Calculated properties

Formula & Space group & Case & Method & Remark & Result & measured \\
\hline
BaP₂ & P2₁/c & - & r2SCAN meta-GGA & - & magnetic moment 0.0 μB/atom & - \\
TiAl5TaCr2 & Cm & - & PET-OMat-S (machine-learned potential) & - & bulk modulus B 133 GPa & - \\
La2Ga3Ge & Pmm2 & - & r2SCAN meta-GGA & - & Drude plasma energy ħΩ_p 3.53 eV; Fermi-surface rms average of v_F 5.38 ×10⁵ m/s; λ × ρ_0 22.2 ×10⁻¹⁶ Ω m²; lowest Drude plasma frequency 3.10 eV; largest intraband plasma frequency 3.90 eV; resistivity × MFP along the best axis 18.3 ×10⁻¹⁶ Ω m² & - \\
Heusler PbPd₂Y & - & - & r2SCAN meta-GGA & - & E_form -0.7 eV/atom & - \\
MnNb₄S₈ & P6₃/mmc & - & r2SCAN meta-GGA & - & Re ε_r at 633 nm wavelength 12; imaginary permittivity ε″ at 633 nm 5.5 & - \\
AgCsN₂O₆ & C2/m & - & r2SCAN+rVV10 & - & modulus of elasticity in shear 8 GPa; Young's modulus (Y) 23 GPa & - \\
orthorhombic Cu₂GeSe₃ & Imm2 & - & r2SCAN, at 300 K with vibrations & - & mean atomic volume at T = 300 K (r²SCAN, lattice vibrations included) 21.82 Å³/atom & Cu2GeSe3 (Cc): volume = 21.48 Å³/atom (293 K, diffraction) \\
AlKO₄Ti & P31c & - & r2SCAN with spin–orbit coupling & - & bandgap (r2SCAN, SOC included) 4.99 eV & - \\
Cu₂HgS₂SeSiTe & Cm & uniaxial strain ε = +3% along [001] & HSE06 hybrid DFT & - & computed band gap 1.2 eV & - \\
Li₃PuSe₃ & R3̄ & - & r2SCAN meta-GGA & - & E_form -1.6 eV/atom & - \\
RbKH2I4 & I222 & - & DFT-LDA & - & electron effective mass m* 0.79 m_e & - \\
orthorhombic HfGeTe₄ (010)/cubic GaN (110) & - & - & r2SCAN+rVV10 & - & W_sep 0.35 J/m2; minimum interfacial distance 2.14 Å; interface dipole Δ -0.24 eV & - \\
Ba2Ag5In4 & Fmmm & - & r2SCAN meta-GGA & - & C_abs/V of a small sphere in water (400–700 nm) 19 μm²/μm³; C_abs/V of a small sphere in water (700–1350 nm) 4.9 μm²/μm³ & - \\
Ge₃La₂PPt₄ & P4̄m2 & - & r2SCAN meta-GGA & - & E_form -1.0 eV/atom & - \\
Na₂Po₆U₃ & C2/m & - & r2SCAN+rVV10 & - & E_form -0.8 eV/atom & - \\
InMo₃Se₃ & P6₃/m & holes & r2SCAN with spin–orbit coupling & The undoped crystal's own electrons and holes change the coefficient by 10 μV/K or more up to 10²⁰ per cm³ at 300 K, up to 10²⁰ at 600 K and up to 10²⁰ at 900 K, and the second set's often at heavier doping and lower temperature too. Those values, of which some even have their sign reversed, hang on the overlap, and on giving electrons and holes the same relaxation time. r2SCAN can close a real gap. HSE06 gives these bands no gap & thermoelectric power at 300 K and a carrier density of 1e+20 cm⁻³ 12 μV/K; thermoelectric power at 300 K and a carrier density of 1e+21 cm⁻³ -11 μV/K & - \\
AsSn & I4mm & - & r2SCAN+rVV10 & - & color coordinate L* 83; colour parameter a* -3; yellowness (b*) -4; C* 5 & - \\
Sc0.75Y0.25Al3 & Pm-3m & random alloy & r2SCAN meta-GGA & - & E_form -0.5 eV/atom & - \\
CoO₃Y & Pnma & - & r2SCAN+U & - & square root of the a-axis mean-square displacement of O at 298 K 0.068 Å; rms displacement u_rms of O along [010] at T = 298 K 0.068 Å; rms displacement of O along c at 298 K 0.068 Å & - \\
Ga₄Nb₂Y & I4/mmm & - & r2SCAN meta-GGA & - & Ga–Ga nearest-neighbor distance 2.62 Å; Nb–Nb nearest-neighbor distance 2.78 Å; shortest Y–Ga distance 2.90 Å & - \\
Pt2AgAu & P2/m & +2% biaxial strain in the (001) plane & SOGGA & - & average volume per atom 16 Å³/atom & - \\
B₂HoOs & Pnma & - & r2SCAN meta-GGA & - & unscreened Drude plasma frequency ħω_p 2.00 eV; minimum unscreened plasma energy over polarizations 1.76 eV; lowest volume plasmon energy E_p 20.78 eV; absorptance averaged over the solar spectrum in the opaque limit 52 %; light transmittance τ_v of a 10 nm layer 24 %; spectral width of the hyperbolic regime 0.00 eV & - \\
SiTe2 & I-42d & - & r2SCAN meta-GGA & - & powder d_eff 59.4 pm/V; max. d_SHG (all polarizations parallel) 81.2 pm/V; nonlinear optical Miller delta δ_M 0.163 pm/V & - \\
Ni (001)/Pt-terminated PtCoO₂ (0001) interface & - & - & r2SCAN+rVV10 & - & W_sep 5.47 J/m2; work of adhesion (limited to the metal's work of cohesion) 5.47 J/m2; wetting angle 29 degrees; interface distance d_int 2.02 Å & - \\
Sn2Zr2O & P4/mmm & - & SevenNet-0 (machine-learned potential) & doubtful: the cell is unstable against strain in DFT & G_Hill 36.43 GPa; Young's modulus (Voigt–Reuss–Hill average) 96.93 GPa; C11 265.7 GPa; C12 125.7 GPa; C13 42.44 GPa; C33 84.28 GPa & - \\
SrCo2(PO4)2 & P-1 & neutral Sr vacancy, Sr-rich & r2SCAN+U & - & total magnetic moment change ΔM 2 μ_B & - \\
CSc₃Sn & Pm3̄m & - & HSE06 hybrid DFT & - & computed band gap 0.0 eV & - \\
BiCuIn & P6₃mc & - & PET-OMat-S (machine-learned potential) & - & lowest zone-center optical phonon frequency (negative if imaginary) 34.08 1/cm & - \\
Al₂Cr₃CuSe₈ & R3m & - & r2SCAN and PBEsol+U & - & band center of the strongest IR absorption 308 1/cm; band strength A of the most intense IR absorption 1057 km/mol; total infrared intensity 3627 km/mol; highest polar LO phonon frequency 371 1/cm & - \\
Sn2Ge3Si3 & Cmm2 & - & HSE06 hybrid DFT & - & G_Hill 49.19 GPa; Young's modulus (Voigt–Reuss–Hill average) 119.9 GPa; polycrystalline Poisson's ratio ν (Hill average) 0.218; Vickers hardness (empirical model) 7.427 GPa; v_L (polycrystal) 5.464 km s⁻¹; polycrystalline transverse sound velocity 3.280 km s⁻¹ & - \\
CoV₈ & I4/mmm & - & r2SCAN meta-GGA & - & modulus of elasticity in shear 51 GPa & - \\
ordered Ge₀.₅Si₀.₅C & R3m & uniaxial strain ε = -0.5% along [0001] & r2SCAN meta-GGA & - & lowest zone-center optical phonon frequency (negative if imaginary) 175.6 1/cm; lattice thermal conductivity (κ_xx + κ_yy + κ_zz)/3 at 300 K 198.2 W m⁻¹ K⁻¹; κ_L perpendicular to c at 300 K 228.3 W m⁻¹ K⁻¹; lattice contribution to the c-axis thermal conductivity at 300 K 138.1 W m⁻¹ K⁻¹; orientation-averaged phonon thermal conductivity at 300 K for isotopically pure material 261.4 W m⁻¹ K⁻¹ & - \\